Simulation summary

alpha-Ti (P63/mmc), at 3 GPa by optB88-vdW → cell volume per atom 16.6 Å³ per atom; vs experiment: Ti (P63/mmc) at ambient pressure: volume = 17.64 Å³/atom (diffraction)
cristobalite-type boron phosphate by PBE → low-frequency dielectric constant 4.9